Computed values

At the r²SCAN+rVV10 level, ordered Rb0.5K0.5Cu2P [I-4m2] shows an average electron effective mass of 0.24 mₑ.

At the an estimate of Ce³⁺'s light (r²SCAN+U ΔSCF and a learned potential's force constants, scaled to measurement) level, Li3SrSiO3N [P-1] shows an estimated Ce³⁺ 5d→4f emission energy of 2.23 eV.